When AlGeSe3 (P-31m) is calculated with r2SCAN+rVV10, the vibrational entropy at 50 K is 17.5 J/(mol K), the vibrational entropy at 100 K is 55.5 J/(mol K), the vibrational entropy at 200 K is 119.5 J/(mol K), the vibrational entropy at 298 K is 164.0 J/(mol K), the vibrational entropy at 600 K is 247.5 J/(mol K) and the vibrational entropy at 1000 K is 310.5 J/(mol K). When VLiRb<sub>2</sub>O<sub>4</sub> (Cmc2<sub>1</sub>) is calculated with r2SCAN, the vibrational entropy at 50 K is 31.2 J/(mol K), the vibrational entropy at 100 K is 80.0 J/(mol K), the vibrational entropy at 200 K is 157.6 J/(mol K), the vibrational entropy at 298 K is 215.2 J/(mol K), the vibrational entropy at 600 K is 335.2 J/(mol K) and the vibrational entropy at 1000 K is 432.0 J/(mol K). When Cr<sub>3</sub>Al<sub>2</sub>CuS<sub>8</sub> (R3m) is calculated with r2SCAN, the vibrational entropy at 50 K is 15 J/(mol K), the vibrational entropy at 100 K is 71 J/(mol K), the vibrational entropy at 200 K is 210 J/(mol K), the vibrational entropy at 298 K is 322 J/(mol K), the vibrational entropy at 600 K is 547 J/(mol K) and the vibrational entropy at 1000 K is 722 J/(mol K). We ran r2SCAN+rVV10 on BiYSe<sub>3</sub> (R3m) and found that its vibrational entropy at 50 K is 32.5 J/(mol K), its vibrational entropy at 100 K is 85.0 J/(mol K), its vibrational entropy at 200 K is 159.5 J/(mol K), its vibrational entropy at 298 K is 206.5 J/(mol K), its vibrational entropy at 600 K is 292.5 J/(mol K) and its vibrational entropy at 1000 K is 355.5 J/(mol K). We ran r2SCAN+rVV10 on CsBr<sub>3</sub> (Pnma) and found that its vibrational entropy at 50 K is 57.2 J/(mol K), its vibrational entropy at 100 K is 110.4 J/(mol K), its vibrational entropy at 200 K is 174.0 J/(mol K), its vibrational entropy at 298 K is 212.8 J/(mol K), its vibrational entropy at 600 K is 282.0 J/(mol K) and its vibrational entropy at 1000 K is 332.8 J/(mol K). Measurements on GaAs (F-43m) find a standard entropy of 15.34 cal/(mol K) (single crystal, 298 K). We ran r2SCAN on GaAs and found that its vibrational entropy at 50 K is 6.8 J/(mol K), its vibrational entropy at 100 K is 21.2 J/(mol K), its vibrational entropy at 200 K is 46.6 J/(mol K), its vibrational entropy at 298 K is 64.4 J/(mol K), its vibrational entropy at 600 K is 97.8 J/(mol K) and its vibrational entropy at 1000 K is 123.0 J/(mol K). When ordered Cd<sub>0.5</sub>Zn<sub>0.5</sub>GeP<sub>2</sub> (I-4) is calculated with r2SCAN, the vibrational entropy at 50 K is 11.6 J/(mol K), the vibrational entropy at 100 K is 35.2 J/(mol K), the vibrational entropy at 200 K is 78.8 J/(mol K), the vibrational entropy at 298 K is 112.0 J/(mol K), the vibrational entropy at 600 K is 177.2 J/(mol K) and the vibrational entropy at 1000 K is 227.2 J/(mol K). When AlYS<sub>3</sub> (Pnma) is calculated with r2SCAN, the vibrational entropy at 50 K is 9.0 J/(mol K), the vibrational entropy at 100 K is 35.5 J/(mol K), the vibrational entropy at 200 K is 91.0 J/(mol K), the vibrational entropy at 298 K is 133.5 J/(mol K), the vibrational entropy at 600 K is 215.5 J/(mol K) and the vibrational entropy at 1000 K is 278.0 J/(mol K). When 413 MAX phase Ti<sub>4</sub>AlN<sub>3</sub> is calculated with r2SCAN, the vibrational entropy at 50 K is 1.6 J/(mol K), the vibrational entropy at 100 K is 17.6 J/(mol K), the vibrational entropy at 200 K is 71.2 J/(mol K), the vibrational entropy at 298 K is 123.2 J/(mol K), the vibrational entropy at 600 K is 241.6 J/(mol K) and the vibrational entropy at 1000 K is 338.4 J/(mol K). When EuPS<sub>3</sub> (P2<sub>1</sub>/c) is calculated with r2SCAN, the vibrational entropy at 50 K is 20.0 J/(mol K), the vibrational entropy at 100 K is 54.0 J/(mol K), the vibrational entropy at 200 K is 110.5 J/(mol K), the vibrational entropy at 298 K is 151.0 J/(mol K), the vibrational entropy at 600 K is 231.5 J/(mol K) and the vibrational entropy at 1000 K is 293.5 J/(mol K). We ran r2SCAN+U on FeScIrO6 (P-31c) and found that its vibrational entropy at 50 K is 7.2 J/(mol K), its vibrational entropy at 100 K is 33.3 J/(mol K), its vibrational entropy at 200 K is 98.1 J/(mol K), its vibrational entropy at 298 K is 158.4 J/(mol K), its vibrational entropy at 600 K is 292.5 J/(mol K) and its vibrational entropy at 1000 K is 401.4 J/(mol K). When NbO<sub>2</sub>I (Pnma) is calculated with r2SCAN+rVV10, the vibrational entropy at 50 K is 12.0 J/(mol K), the vibrational entropy at 100 K is 34.4 J/(mol K), the vibrational entropy at 200 K is 73.6 J/(mol K), the vibrational entropy at 298 K is 103.6 J/(mol K), the vibrational entropy at 600 K is 165.2 J/(mol K) and the vibrational entropy at 1000 K is 214.0 J/(mol K). When Mn<sub>4</sub>Sr<sub>7</sub>O<sub>15</sub> (P2<sub>1</sub>/c) is calculated with r2SCAN+U, the vibrational entropy at 50 K is 39 J/(mol K), the vibrational entropy at 100 K is 146 J/(mol K), the vibrational entropy at 200 K is 372 J/(mol K), the vibrational entropy at 298 K is 559 J/(mol K), the vibrational entropy at 600 K is 957 J/(mol K) and the vibrational entropy at 1000 K is 1274 J/(mol K). Measurements on MoNa2O4 (Fd-3m) find a standard entropy of 159.7 J/(mol K) (298.15 K, evaluated compilation). When cubic MoNa<sub>2</sub>O<sub>4</sub> is calculated with r2SCAN, the vibrational entropy at 50 K is 9.1 J/(mol K), the vibrational entropy at 100 K is 39.2 J/(mol K), the vibrational entropy at 200 K is 102.9 J/(mol K), the vibrational entropy at 298 K is 153.3 J/(mol K), the vibrational entropy at 600 K is 258.3 J/(mol K) and the vibrational entropy at 1000 K is 342.3 J/(mol K). We ran r2SCAN+rVV10 on K4SnTe2Se2 (Pnma) and found that its vibrational entropy at 50 K is 83.7 J/(mol K), its vibrational entropy at 100 K is 190.8 J/(mol K), its vibrational entropy at 200 K is 330.3 J/(mol K), its vibrational entropy at 298 K is 415.8 J/(mol K), its vibrational entropy at 600 K is 570.6 J/(mol K) and its vibrational entropy at 1000 K is 684.9 J/(mol K). When SnBi<sub>2</sub>Te<sub>4</sub> (R-3m) is calculated with r2SCAN+rVV10, the vibrational entropy at 50 K is 76.3 J/(mol K), the vibrational entropy at 100 K is 170.8 J/(mol K), the vibrational entropy at 200 K is 284.2 J/(mol K), the vibrational entropy at 298 K is 352.1 J/(mol K), the vibrational entropy at 600 K is 473.2 J/(mol K) and the vibrational entropy at 1000 K is 562.1 J/(mol K). When K3GdSi2O7 (P63/mcm) is calculated with r2SCAN, the vibrational entropy at 50 K is 29 J/(mol K), the vibrational entropy at 100 K is 98 J/(mol K), the vibrational entropy at 200 K is 214 J/(mol K), the vibrational entropy at 298 K is 304 J/(mol K), the vibrational entropy at 600 K is 494 J/(mol K) and the vibrational entropy at 1000 K is 650 J/(mol K). When CaCuAs2O7 (P21/c) is calculated with r2SCAN, the vibrational entropy at 50 K is 14 J/(mol K), the vibrational entropy at 100 K is 56 J/(mol K), the vibrational entropy at 200 K is 144 J/(mol K), the vibrational entropy at 298 K is 218 J/(mol K), the vibrational entropy at 600 K is 377 J/(mol K) and the vibrational entropy at 1000 K is 508 J/(mol K). When Mo<sub>2</sub>LaRbO<sub>8</sub> (P4/nnc) is calculated with r2SCAN, the vibrational entropy at 50 K is 34 J/(mol K), the vibrational entropy at 100 K is 100 J/(mol K), the vibrational entropy at 200 K is 212 J/(mol K), the vibrational entropy at 298 K is 298 J/(mol K), the vibrational entropy at 600 K is 475 J/(mol K) and the vibrational entropy at 1000 K is 620 J/(mol K). When ZnNd<sub>2</sub>BaS<sub>5</sub> (I4/mcm) is calculated with r2SCAN, the vibrational entropy at 50 K is 37.8 J/(mol K), the vibrational entropy at 100 K is 113.4 J/(mol K), the vibrational entropy at 200 K is 233.1 J/(mol K), the vibrational entropy at 298 K is 314.1 J/(mol K), the vibrational entropy at 600 K is 465.3 J/(mol K) and the vibrational entropy at 1000 K is 578.7 J/(mol K). We ran r2SCAN on dolomite-type SrSnB<sub>2</sub>O<sub>6</sub> and found that its vibrational entropy at 50 K is 11 J/(mol K), its vibrational entropy at 100 K is 42 J/(mol K), its vibrational entropy at 200 K is 108 J/(mol K), its vibrational entropy at 298 K is 165 J/(mol K), its vibrational entropy at 600 K is 296 J/(mol K) and its vibrational entropy at 1000 K is 410 J/(mol K). We ran r2SCAN on DyAsSe (Pnma) and found that its vibrational entropy at 50 K is 11.7 J/(mol K), its vibrational entropy at 100 K is 40.2 J/(mol K), its vibrational entropy at 200 K is 83.7 J/(mol K), its vibrational entropy at 298 K is 111.9 J/(mol K), its vibrational entropy at 600 K is 163.2 J/(mol K) and its vibrational entropy at 1000 K is 201.3 J/(mol K). When Si(NH<sub>3</sub>)<sub>2</sub>F<sub>4</sub>·2NH<sub>3</sub> (Cmce) is calculated with r2SCAN+rVV10, the vibrational entropy at 50 K is 27 J/(mol K), the vibrational entropy at 100 K is 78 J/(mol K), the vibrational entropy at 200 K is 178 J/(mol K), the vibrational entropy at 298 K is 265 J/(mol K), the vibrational entropy at 600 K is 466 J/(mol K) and the vibrational entropy at 1000 K is 653 J/(mol K). When Zr<sub>7</sub>Sr<sub>2</sub>O<sub>16</sub> (R-3) is calculated with r2SCAN, the vibrational entropy at 50 K is 20 J/(mol K), the vibrational entropy at 100 K is 98 J/(mol K), the vibrational entropy at 200 K is 295 J/(mol K), the vibrational entropy at 298 K is 468 J/(mol K), the vibrational entropy at 600 K is 845 J/(mol K) and the vibrational entropy at 1000 K is 1150 J/(mol K). When RbDyO2 (R-3m) is calculated with r2SCAN, the vibrational entropy at 50 K is 12.0 J/(mol K), the vibrational entropy at 100 K is 36.8 J/(mol K), the vibrational entropy at 200 K is 80.4 J/(mol K), the vibrational entropy at 298 K is 113.2 J/(mol K), the vibrational entropy at 600 K is 177.6 J/(mol K) and the vibrational entropy at 1000 K is 227.6 J/(mol K). When Sm(SeO3)Cl (Pnma) is calculated with r2SCAN, the vibrational entropy at 50 K is 21.6 J/(mol K), the vibrational entropy at 100 K is 59.4 J/(mol K), the vibrational entropy at 200 K is 120.6 J/(mol K), the vibrational entropy at 298 K is 165.6 J/(mol K), the vibrational entropy at 600 K is 258.0 J/(mol K) and the vibrational entropy at 1000 K is 331.2 J/(mol K). We ran r2SCAN on SiPN<sub>3</sub> (P2<sub>1</sub>) and found that its vibrational entropy at 50 K is 1.0 J/(mol K), its vibrational entropy at 100 K is 6.0 J/(mol K), its vibrational entropy at 200 K is 25.5 J/(mol K), its vibrational entropy at 298 K is 47.5 J/(mol K), its vibrational entropy at 600 K is 106.5 J/(mol K) and its vibrational entropy at 1000 K is 162.0 J/(mol K). We ran r2SCAN on NaAgC<sub>2</sub>N<sub>2</sub> (C2/c) and found that its vibrational entropy at 50 K is 32.4 J/(mol K), its vibrational entropy at 100 K is 69.0 J/(mol K), its vibrational entropy at 200 K is 131.4 J/(mol K), its vibrational entropy at 298 K is 177.0 J/(mol K), its vibrational entropy at 600 K is 265.8 J/(mol K) and its vibrational entropy at 1000 K is 334.8 J/(mol K). When Sm<sub>3</sub>Si<sub>6</sub>N<sub>11</sub> (P4bm) is calculated with r2SCAN, the vibrational entropy at 50 K is 16 J/(mol K), the vibrational entropy at 100 K is 64 J/(mol K), the vibrational entropy at 200 K is 174 J/(mol K), the vibrational entropy at 298 K is 280 J/(mol K), the vibrational entropy at 600 K is 542 J/(mol K) and the vibrational entropy at 1000 K is 772 J/(mol K). We ran r2SCAN on LiPdAlF6 (P-31c) and found that its vibrational entropy at 50 K is 9.0 J/(mol K), its vibrational entropy at 100 K is 39.6 J/(mol K), its vibrational entropy at 200 K is 113.4 J/(mol K), its vibrational entropy at 298 K is 178.2 J/(mol K), its vibrational entropy at 600 K is 316.8 J/(mol K) and its vibrational entropy at 1000 K is 426.6 J/(mol K). We ran r2SCAN on Ba2AgF8 (Immm) and found that its vibrational entropy at 50 K is 38 J/(mol K), its vibrational entropy at 100 K is 112 J/(mol K), its vibrational entropy at 200 K is 241 J/(mol K), its vibrational entropy at 298 K is 334 J/(mol K), its vibrational entropy at 600 K is 515 J/(mol K) and its vibrational entropy at 1000 K is 651 J/(mol K). When litidionite (CuNaKSi<sub>4</sub>O<sub>10</sub>) is calculated with r2SCAN, the vibrational entropy at 50 K is 26 J/(mol K), the vibrational entropy at 100 K is 85 J/(mol K), the vibrational entropy at 200 K is 206 J/(mol K), the vibrational entropy at 298 K is 306 J/(mol K), the vibrational entropy at 600 K is 537 J/(mol K) and the vibrational entropy at 1000 K is 734 J/(mol K).